DFT results

formula	symmetry	system	theory	remark	result	lab value
Ca2PtAlO6	P21/c	-	r2SCAN meta-GGA	-	N(EF) including spin-orbit coupling 0.41 per eV per atom; binding energy per atom relative to free atoms (SOC included) 5.38 eV/atom	-
CuZn₃Zr₄N₈	Cm, #8	neutral vacant N site	r2SCAN meta-GGA	-	change in net magnetic moment per vacancy 0.85 Bohr magnetons	-
Cs₂InBiI₆(101̄0) slab	R3̄, #148	10.2 Å thick film	BEEF-vdW	doubtful: it includes the strain energy of another functional's geometry	surface energy per unit area 0.17 J/m²	-
Ti4C3N	Pm-3m	Ti 2p core level, reference: titanium, in space group 194	r2SCAN meta-GGA	-	binding energy relative to the Fermi level 454.59 eV; core-level binding energy shift 0.79 eV; core-level shift in the initial-state approximation 0.39 eV; final-state contribution to the core-level shift 0.41 eV	-
C₁₂H₂₀O₄	P2₁, #4	-	r²SCAN+rVV10	-	shortest H–O bond length 0.98 Å; shortest C–H bond length 1.09 Å; shortest C–O bond length 1.42 Å	-
Pd₆Au₅S	Immm, #71	-	r2SCAN meta-GGA	-	DOS(EF) 0.37 per eV per atom	-
corundum-type gallium oxide	-	-	r2SCAN meta-GGA	-	mean atomic volume 9.7 A^3/atom	Ga2O3 (C2/m): volume = 10.44 Å³/atom (273 K, diffraction)
Mg₂NiAl₃	P6₃/mmc, #194	-	r2SCAN meta-GGA	-	Fermi-level DOS projected onto Ni 3d orbitals (per eV per Ni atom) 0.26; Fermi-level DOS projected onto Al 3p orbitals (per eV per Al atom) 0.29	-
Co2MnSn	Fm-3m	-	PET-OMATPES (a learned potential that was trained on r²SCAN), at its own relaxed structure and not DFT's	-	mean atomic volume 13.2 A^3/atom	volume = 13.57 Å³/atom (diffraction)
HfV₂N	Cmc2₁, #36	-	PBEsol+DMFT	-	maximum dynamically screened moment of a d shell in the paramagnetic state 0.538 Bohr magnetons; maximum equal-time d-shell moment 1.973 Bohr magnetons; QP mass enhancement 1.450	-
NaSn₂VCl₈	P2/m, #10	-	HSE06 hybrid DFT	-	calculated direct band gap 2.09 eV; calculated E_gap with SO coupling 2.07 eV	-
Er₅Sb₃	Pnma, #62	-	r²SCAN+rVV10	-	bare Drude plasma energy 1.45 eV; smallest eigenvalue of the unscreened plasma frequency tensor 1.34 eV; energy of the lowest-lying plasmon 15.02 eV; solar absorptance of an opaque sample 54 %; daylight transmission at 10 nm thickness 39 %; bandwidth of hyperbolic dispersion 0.00 eV	-
Ag16In15AlSe16S16	C2	(201) surface	r2SCAN meta-GGA	-	surface energy per unit area 0.40 J/m²	-
Ce₂Ir₃Cu	R3̄m, #166	-	r2SCAN meta-GGA	-	resistivity × MFP, worst axis 19.0 ×10⁻¹⁶ Ω m²	-
ordered GaSb₀.₅P₀.₅	I4̄2d, #122	-	r2SCAN meta-GGA	signs depend on the cell's orientation	e14 component of the piezoelectric stress tensor 0.23 C/m²; e36 component of the piezoelectric stress tensor 0.23 C/m²	-
La2HfN2Se2	I4/mmm	-	r2SCAN meta-GGA	-	electronic part of the relative permittivity (εel) 8.64; refractive index (RI) 2.94; birefringence 0.047; sub-bandgap reflectance 0.242; electronic dipole polarizability 24.2 Å³ per formula unit; maximum polar LO phonon wavenumber 625 cm⁻¹	-
BaZn₃V₂O₈(OH)₂	R3̄m, #166	substitutional Al impurity at the Zn site	HSE06 hybrid DFT	further charges may be stable; By its imaginary polar vibration the perfect crystal would distort at 0 K, and these numbers are for the undistorted form	E(+/0) - E_VBM 3.39 eV; E_CBM - E(+/0) 1.26 eV	-
B2 zirconium cobalt	Pm3̄m, #221	-	r2SCAN meta-GGA	metallic, and in good metals electrons carry most of the heat	bulk modulus divided by modulus of rigidity 1.97; longitudinal sound velocity 5.44 km s⁻¹; transverse elastic wave velocity vt 2.99 km s⁻¹; average elastic wave velocity vm 3.34 km s⁻¹; Debye temperature TD 390 K; κL,min 0.98 W/(m·K)	Debye temperature = 347 K (polycrystal, from elastic constants, from ultrasonic elastic moduli at 3 K)
Cs₂AgNp₃S₈	P1, #1	-	r²SCAN+rVV10	-	n-type DOS effective mass 5.4 m₀; effective density of states in the conduction band at room temperature 3.2e+20 per cm³; CB1–CB2 separation within the CBM spin channel 0.06 eV; absolute energy difference between the majority- and minority-spin conduction band edges 1.02 eV; hole effective mass mh* 1.7 m₀; DOS effective mass m*_DOS (holes) 1.8 m₀	-
VMnAs	P4/nmm, #129	-	r2SCAN meta-GGA	-	V phonon band center 246 cm⁻¹; Mn phonon band center 156 cm⁻¹; As phonon band center 188 cm⁻¹	-
C	Fd-3m	Ge on C's site next to P on C's site	r2SCAN meta-GGA	-	ΔE relative to the closest pair (lowest found, q = +1, d = 2.52 Å) -2.07 eV; ΔE relative to the closest pair (lowest found, q = +1, d = 2.95 Å) -2.08 eV; ΔE relative to the closest pair (lowest found, q = +1, d = 3.56 Å) -1.95 eV	-
Ba2GeO4	P21/c	F on O's site, site 4e at 0.3 0.51 0.07, in the growth that favours it most	r²SCAN with HSE06 band edges	-	formation energy E_f of the defect with charge +1 for a Fermi level at the top of the valence band -2.13 eV; formation energy E_f of the defect with charge 0 for a Fermi level at the top of the valence band 2.08 eV; formation energy E_f of the defect with charge -1 for a Fermi level at the top of the valence band 5.50 eV	-
Cu₂TlAlS₄	I4̄2m, #121	-	PBEsol+U	-	mean atomic volume 19.8 A^3/atom	-
HfSi₂(010) grown on rhombohedral GeTe(112̄0)	-	-	r²SCAN+rVV10	-	shortest interfacial contact distance 2.43 Å; interfacial dipole shift -0.23 eV	-
GeAs4Se8	F-43m	neutral Ge vacancy, Ge-rich	r²SCAN+rVV10	-	E_form 1.67 eV	-
Sc₂Pd₅Ga	Pbam, #55	-	r2SCAN meta-GGA	-	modulus of elasticity in shear 31.1 GPa; Young's modulus 87.2 GPa; negative ratio of transverse to axial strain 0.40; ρ_calc 9.12 g cm⁻³; bulk modulus 150 GPa; AU 0.28	-
Sn₂P₅O₁₅	Pc, #7	-	r2SCAN meta-GGA	-	elastic constant C11 61.2 GPa; elastic constant C12 23.0 GPa; elastic constant C13 27.8 GPa; elastic constant C22 80.6 GPa; elastic constant C23 38.6 GPa; elastic constant C33 80.0 GPa	-
Ba₂Sn₂Bi₂As	C2/m, #12	-	r²SCAN+rVV10	elastically unstable	elastic constant C46 5.6 GPa	-
BeCdGe2P4	I-4	-	DD-RSH-CAM with spin-orbit coupling	-	calculated DD-RSH-CAM minimum direct gap minus fundamental gap 0.27 eV	-
Ac₆OsO₁₂	R3̄, #148	-	r2SCAN meta-GGA	the magnetic order is undecided	highest magnetic moment on any atom 0.91 Bohr magnetons; volume magnetization μ0M 0.07 T; E(lowest non-FM order) − E(FM) 0.0 meV per magnetic atom	-
CaZn₃Sn₄O₁₂	Im3̄, #204	-	r2SCAN meta-GGA	-	modulus of elasticity in shear 85.9 GPa; Young's modulus 225 GPa; negative ratio of transverse to axial strain 0.31; ρ_calc 6.52 g cm⁻³; bulk modulus 195 GPa; AU 0.21	-
Im-3m V(110) on R-3 Zn2SiO4(11-20)	-	-	r²SCAN+rVV10 with HSE06 band edges	this method failed a lab check: a barrier's change between two metals on one substrate	Schottky barrier height for electrons 1.52 eV; Schottky barrier height for holes 3.33 eV	-